Computed values

r2SCAN meta-GGA run on Mn2VS4 (P-1, triclinic) finished: isochoric heat capacity (50 K) = 30.1 J/(mol K), isochoric heat capacity (100 K) = 84.0 J/(mol K), isochoric heat capacity (200 K) = 139.3 J/(mol K), isochoric heat capacity (298 K) = 156.8 J/(mol K), isochoric heat capacity (600 K) = 170.1 J/(mol K), isochoric heat capacity (1000 K) = 172.9 J/(mol K)
PBEsol+DMFT run on FeCo4Sn (C2/m, monoclinic) finished: electronic heat capacity coefficient γ = 85.32 mJ/(mol K²)
r²SCAN+U run on La2NiSnO6 (P2_1/c, monoclinic) finished: isochoric heat capacity (50 K) = 36 J/(mol K), isochoric heat capacity (100 K) = 93 J/(mol K), isochoric heat capacity (200 K) = 168 J/(mol K), isochoric heat capacity (298 K) = 204 J/(mol K), isochoric heat capacity (600 K) = 236 J/(mol K), isochoric heat capacity (1000 K) = 244 J/(mol K)
r2SCAN meta-GGA run on La3Ga2Al3 (Cmcm, orthorhombic) finished: energy above hull = 41 meV/atom, cohesive energy = 4.13 eV/atom, states at Fermi level = 0.60 per eV per atom, unenhanced Sommerfeld coefficient = 11.28 mJ/(mol K²), density = 5.08 g/cm³
r2SCAN meta-GGA run on Sr2PdGa3Ge4 (P-4m2, tetragonal) finished: energy above hull = 82 meV/atom, cohesive energy = 3.61 eV/atom, states at Fermi level = 0.29 per eV per atom, unenhanced Sommerfeld coefficient = 6.9 mJ/(mol K²), density = 6.18 g/cm³
r²SCAN+rVV10 run on AsS2 (P2_1, monoclinic) finished: vibrational entropy (50 K) = 11.7 J/(mol K), vibrational entropy (100 K) = 31.8 J/(mol K), vibrational entropy (200 K) = 66.6 J/(mol K), vibrational entropy (298 K) = 92.1 J/(mol K), vibrational entropy (600 K) = 141.3 J/(mol K), vibrational entropy (1000 K) = 178.8 J/(mol K)
r2SCAN meta-GGA run on Y2Cu2Zn (Immm, orthorhombic) finished: energy above hull = 23 meV/atom, cohesive energy = 3.78 eV/atom, states at Fermi level = 0.65 per eV per atom, unenhanced Sommerfeld coefficient = 7.70 mJ/(mol K²), density = 6.29 g/cm³
r2SCAN meta-GGA run on Mg4Rh2PtAu (R-3m, rhombohedral) finished: energy above hull = 0.0 meV/atom, cohesive energy = 4.02 eV/atom, states at Fermi level = 0.15 per eV per atom, unenhanced Sommerfeld coefficient = 2.80 mJ/(mol K²), density = 9.42 g/cm³, formation energy with spin-orbit coupling = -0.659 eV/atom
r2SCAN meta-GGA run on Sr2Ag3Ga2 (Cmcm) finished: energy above hull = 77 meV/atom, cohesive energy = 2.87 eV/atom, states at Fermi level = 0.41 per eV per atom, unenhanced Sommerfeld coefficient = 6.72 mJ/(mol K²), density = 6.27 g/cm³
r2SCAN meta-GGA run on Ca6Pd2In (Immm, orthorhombic) finished: energy above hull = 33 meV/atom, cohesive energy = 3.07 eV/atom, states at Fermi level = 0.59 per eV per atom, unenhanced Sommerfeld coefficient = 12.60 mJ/(mol K²), density = 3.56 g/cm³
PET-OMAD-S (machine-learned potential) run on NaInSi (P4/nmm, tetragonal) finished: entropy at 298.15 K = 116.10 J/(mol K)
PBEsol+DMFT run on MgCuS2 (11-20) surface (P3m1, trigonal), 3.8 Å thin film finished: electronic heat capacity coefficient γ = 10.072 mJ/(mol K²)
r2SCAN meta-GGA run on Gd2ReC2 (Pnma) finished: energy above hull = 0.0 meV/atom, cohesive energy = 6.64 eV/atom, states at Fermi level = 0.19 per eV per atom, unenhanced Sommerfeld coefficient = 2.20 mJ/(mol K²), density = 10.22 g/cm³, formation energy with spin-orbit coupling = -0.465 eV/atom
r2SCAN meta-GGA run on YNpAs2 (P4/mmm, tetragonal) finished: energy above hull = 15 meV/atom, cohesive energy = 5.18 eV/atom, states at Fermi level = 0.17 per eV per atom, unenhanced Sommerfeld coefficient = 1.60 mJ/(mol K²), density = 7.73 g/cm³, formation energy with spin-orbit coupling = -1.560 eV/atom
r²SCAN+rVV10 run on anti-Th3P4-type Y4Sb3 finished: isochoric heat capacity (50 K) = 74.9 J/(mol K), isochoric heat capacity (100 K) = 135.1 J/(mol K), isochoric heat capacity (200 K) = 163.1 J/(mol K), isochoric heat capacity (298 K) = 169.4 J/(mol K), isochoric heat capacity (600 K) = 173.6 J/(mol K), isochoric heat capacity (1000 K) = 174.3 J/(mol K)
r2SCAN meta-GGA run on NiPt3 (P63/mmc) finished: energy above hull = 81 meV/atom, cohesive energy = 5.44 eV/atom, states at Fermi level = 1.08 per eV per atom, unenhanced Sommerfeld coefficient = 10.12 mJ/(mol K²), density = 18.5 g/cm³, formation energy with spin-orbit coupling = -0.012 eV/atom
r2SCAN meta-GGA run on HfFeRuGa (I-4m2) finished: energy above hull = 169 meV/atom, cohesive energy = 5.41 eV/atom, states at Fermi level = 0.18 per eV per atom, unenhanced Sommerfeld coefficient = 1.68 mJ/(mol K²), density = 11.43 g/cm³, formation energy with spin-orbit coupling = -0.371 eV/atom
r2SCAN meta-GGA run on NbPt6Zn (P4/mmm, tetragonal) finished: energy above hull = 0.0 meV/atom, cohesive energy = 5.86 eV/atom, states at Fermi level = 0.50 per eV per atom, unenhanced Sommerfeld coefficient = 9.36 mJ/(mol K²), density = 18.14 g/cm³, formation energy with spin-orbit coupling = -0.584 eV/atom
a learned potential, harmonic, at constant volume, without any electrons' part, on a structure that the potential relaxed and DFT didn't run on HfZnSi2 (P4/nmm, tetragonal) finished: harmonic heat capacity at 298 K by a learned potential = 90.4 J/(mol K)
r2SCAN meta-GGA run on Cs3(B12H12)I (R-3m, rhombohedral) finished: isochoric heat capacity (50 K) = 112 J/(mol K), isochoric heat capacity (100 K) = 140 J/(mol K), isochoric heat capacity (200 K) = 204 J/(mol K), isochoric heat capacity (298 K) = 300 J/(mol K), isochoric heat capacity (600 K) = 487 J/(mol K), isochoric heat capacity (1000 K) = 585 J/(mol K)
PET-MAD, harmonic, on a structure that the potential relaxed and DFT didn't run on LaHfO (Pmma, orthorhombic) finished: ratio of the lowest phonon gap's upper edge to its lower (1 if there is no gap) by a learned potential = 1.34, zero-point energy by a learned potential = 31.2 meV per atom, vibrational entropy at 298 K by a learned potential = 103.5 J/(mol K)
r2SCAN meta-GGA run on YMg11Pd (C2/m, monoclinic) finished: energy above hull = 20 meV/atom, cohesive energy = 2.23 eV/atom, states at Fermi level = 0.51 per eV per atom, unenhanced Sommerfeld coefficient = 15.5 mJ/(mol K²), density = 2.67 g/cm³
a learned potential, quasi-harmonic to first order, at constant pressure, on a structure that the potential relaxed and DFT didn't run on Os4Te3Se5 (R3, rhombohedral) finished: heat capacity at constant pressure at 300 K by a learned potential = 281 J/(mol K)
r²SCAN+rVV10 run on silicon phosphorus zirconium oxide glass (P/(Si+P+Zr) = 0.15, Zr/(Si+P+Zr) = 0.14) (remark: a learned potential made the glass) finished: vibrational entropy at 300 K = 1.80 k_B per atom, zero-point energy = 100 meV/atom
r2SCAN meta-GGA run on Ba2ScZrO6 (Fm-3m) finished: lowest optical phonon at the zone centre (negative if imaginary) = 77.35 cm⁻¹, mean linear thermal expansion coefficient at 300 K = 7.340 10⁻⁶/K, mean Grüneisen parameter at 300 K = 1.290, heat capacity at constant pressure at 300 K = 218.2 J/(mol K), entropy at 298.15 K = 262.9 J/(mol K)
r²SCAN+rVV10 run on Y3BBi (Cmmm, orthorhombic) finished: energy above hull = 101 meV/atom, cohesive energy = 4.95 eV/atom, states at Fermi level = 0.42 per eV per atom, unenhanced Sommerfeld coefficient = 4.95 mJ/(mol K²), density = 6.28 g/cm³, formation energy with spin-orbit coupling = -0.551 eV/atom
r2SCAN meta-GGA run on Zr2IrPt5 (Pbam, orthorhombic) finished: energy above hull = 10 meV/atom, cohesive energy = 6.92 eV/atom, states at Fermi level = 0.40 per eV per atom, unenhanced Sommerfeld coefficient = 7.60 mJ/(mol K²), density = 17.4 g/cm³, formation energy with spin-orbit coupling = -1.027 eV/atom
r²SCAN+U run on LaNiO3 (R-3c) finished: energy above hull = 0.0 meV/atom, states at Fermi level = 0.13 per eV per atom, unenhanced Sommerfeld coefficient = 1.55 mJ/(mol K²), density = 7.17 g/cm³; vs lab value: Sommerfeld coefficient 11.7 mJ/(mol K²) (on a single crystal), density 7.212 g/cm³ (perovskite, from unit-cell volume)
r2SCAN meta-GGA run on Rh2HfSn (Fm-3m, cubic) finished: energy above hull = 39 meV/atom, cohesive energy = 5.93 eV/atom, states at Fermi level = 0.75 per eV per atom, unenhanced Sommerfeld coefficient = 7.04 mJ/(mol K²), density = 12.43 g/cm³, formation energy with spin-orbit coupling = -0.801 eV/atom
r2SCAN meta-GGA run on Zr2NbB6 (P6/mmm, hexagonal) finished: energy above hull = 7 meV/atom, cohesive energy = 7.06 eV/atom, states at Fermi level = 0.21 per eV per atom, unenhanced Sommerfeld coefficient = 4.59 mJ/(mol K²), density = 6.34 g/cm³
r2SCAN meta-GGA run on SnGeO4 (I4_1md, tetragonal) finished: isochoric heat capacity (50 K) = 10.2 J/(mol K), isochoric heat capacity (100 K) = 36.6 J/(mol K), isochoric heat capacity (200 K) = 80.4 J/(mol K), isochoric heat capacity (298 K) = 106.8 J/(mol K), isochoric heat capacity (600 K) = 135.6 J/(mol K), isochoric heat capacity (1000 K) = 144.6 J/(mol K)
r²SCAN+rVV10 run on Cs2Ni2RhS4 (Fmmm, orthorhombic) finished: energy above hull = 28 meV/atom, cohesive energy = 4.14 eV/atom, states at Fermi level = 0.23 per eV per atom, unenhanced Sommerfeld coefficient = 4.86 mJ/(mol K²), density = 4.72 g/cm³